ThSbTe in P4/nmm by r2SCAN+rVV10 -> volume 29.8 Å³/atom
RhPdZnGa in Cmm2 by DFT-HSE06 -> volume 13.8 Å³/atom
GeTa2O6 in Cc by DFT-r2SCAN -> volume 12.7 Å³/atom
Ru₅NiCu₄ in P3m1 by SevenNet-0 (machine-learned potential) -> volume 13.0 Å³/atom
Zn₈B₁₂O₂₅ in Cm by r2SCAN+rVV10 -> volume 9.1 Å³/atom
ErPSe₄ in I4₁/amd by DFT-PBEsol -> volume 26.8 Å³/atom
Sr₃Sn₅ in Cmcm by DFT-r2SCAN -> volume 31.8 Å³/atom; vs experiment: volume = 30.90 Å³/atom (diffraction)
Sr₄Zn₃In in I4/mmm by DFT-r2SCAN -> volume 30.5 Å³/atom
Sc₇InN₈ in I4/mmm by DFT-PBEsol -> volume 11.3 Å³/atom
Sn₄Si₃Ge in P3m1, -1.5% biaxial strain in the (0001) plane by PET-OMAD-S (machine-learned potential) -> volume 26.6 Å³/atom
LiGeSbTe₃ in P2₁/m by DFT-HSE06 -> volume 27.7 Å³/atom
SrO₂ (strontium dioxide) in Cmcm, +1% biaxial strain in the (001) plane by DFT-PBEsol -> volume 17.3 Å³/atom; vs experiment: unstrained SrO2 (I4/mmm): volume = 13.76 Å³/atom (diffraction)
HfTiB4 in P6/mmm by DFT-r2SCAN -> volume 9.2 Å³/atom
Rb₂SiSb₂ in Ibam, +1% biaxial strain in the (010) plane by MACE-MPA-0 (machine-learned potential) -> volume 40.2 Å³/atom
AlSiCN in P3m1 by DFT-r2SCAN -> volume 10.4 Å³/atom
ZrOF₂ (zirconium oxydifluoride) in Pca2₁ by r2SCAN+rVV10 -> volume 12.2 Å³/atom